{"formula": "Y₄PdCu₃", "sg": "Pmm2", "xc": "DFT (r2SCAN)", "volume [Å^3/atom]": 22}
{"formula": "Ag2SiO3", "sg": "P212121", "case": "N on O's site, site 4a at 0.2 0.65 0.71", "xc": "r2SCAN with HSE06 band edges", "number of unpaired electrons (q = +1)": 2, "number of unpaired electrons (q = 0)": 1, "number of unpaired electrons (q = -1)": 0.00}
{"formula": "EuYbInS₄", "sg": "Pnma", "xc": "r2SCAN+rVV10", "number of electrons in occupied 5s states per In atom": 0.9, "indium 5s band centre (filled states only, Fermi level at zero) [eV]": -7.01, "number of electrons in occupied 5p states per In atom": 1.5, "number of electrons in occupied 3p states per S atom": 4.7, "sulfur 3p band centre (filled states only, Fermi level at zero) [eV]": -2.75}
{"formula": "Cs3Pb2I3Br4", "sg": "Immm", "xc": "r2SCAN+rVV10 shifted to the HSE06 gap", "theoretical absorption edge offset above E_g [eV]": 0.00, "threshold energy for direct absorption of 10 per micrometer [eV]": 2.94, "absorption coefficient at 589 nm from direct transitions [per μm]": 0.00, "maximum theoretical PV efficiency for a 0.5-micrometer-thick absorber (direct absorption only) [%]": 14.5}
{"formula": "Ga₂AlP₂As", "sg": "Cm", "xc": "DFT (r2SCAN)", "lowest optical phonon frequency at Γ (imaginary shown as negative) [cm^-1]": 70.09, "mean electronic dielectric constant ε_∞": 9.163, "orientationally averaged refractive index in the long-wavelength limit": 3.027}
{"formula": "I4̄2d CdSnAs₂(100)/Pbca PdSe₂(001) interface", "xc": "r2SCAN+rVV10", "work of separation per unit area [J/m²]": 0.33, "d_min (film–substrate) [Å]": 2.74, "interface dipole potential [eV]": -0.18}
{"formula": "Yb₃Ir₃Ga₈", "sg": "Immm", "xc": "DFT (r2SCAN)", "elastic stiffness constant C11 [GPa]": 182, "elastic stiffness constant C12 [GPa]": 56.7, "elastic stiffness constant C13 [GPa]": 61.6, "elastic stiffness constant C22 [GPa]": 146, "elastic stiffness constant C23 [GPa]": 66.5, "elastic stiffness constant C33 [GPa]": 183}
{"formula": "cubic spinel Ge₃N₄", "measured": "highest zone-centre phonon = 854 cm⁻¹ (polycrystal, Raman)", "xc": "DFT (r2SCAN)", "wavenumber of the strongest IR band [cm^-1]": 480, "integrated intensity of the strongest infrared band [km/mol per formula unit]": 6901, "volume-normalized sum of all IR mode intensities [km/mol per Å³]": 131.21, "fraction of the total IR intensity in the strongest line [%]": 76, "highest zone-centre vibrational wavenumber excluding the longitudinal-optical (LO) shift [cm^-1]": 853}
{"formula": "Hf₂Cr₃Fe", "sg": "C2/m", "xc": "DFT (r2SCAN)", "mean Fe spin magnetic moment including the spin polarization it induces [μ_B]": 1.41}
{"formula": "MnNi₂Au", "sg": "I4/mmm", "xc": "r2SCAN + spin-orbit coupling", "Au orbital magnetic moment (spin quantization axis along c) [μ_B]": 0.024, "gold orbital moment m_orb for S ∥ a [μ_B]": 0.030}
{"formula": "Cu₂O", "sg": "Cmcm", "case": "holes", "xc": "r2SCAN + spin-orbit coupling", "remark": "The undoped crystal's own electrons and holes change the coefficient by 10 μV/K or more up to 10¹⁸ per cm³ at 600 K and up to 10¹⁹ at 900 K, and the second set's often at heavier doping and lower temperature too. Those values, of which some even have their sign reversed, hang on the gap, and on giving electrons and holes the same relaxation time. r2SCAN usually makes a gap too narrow. HSE06 gives these bands a gap of 1.89 eV", "maximum S²σ/τ at 300 K [×10¹⁰ W/(m K² s)]": 29, "maximum S²σ/τ at 600 K [×10¹⁰ W/(m K² s)]": 61, "maximum S²σ/τ at 900 K [×10¹⁰ W/(m K² s)]": 79}
{"formula": "Sc₄CoCu₃(110) slab", "sg": "P4/mmm", "case": "8.9 Å film", "xc": "DFT (r2SCAN)", "near-E_F spin polarization [%]": -0.65, "largest local magnetic moment (spin contribution) [μ_B]": 1.399}